Computed values

r²SCAN with the coupling to phonons gives B1 ScS (spin-orbit: if heavy) a Sommerfeld coefficient γ in r2SCAN, with any correction for spin-orbit coupling of 4.51 mJ/(mol K²). Experiment gives it a Sommerfeld coefficient of 5.16 mJ/(mol K²) (below 9 K, from the specific heat, on a polycrystal).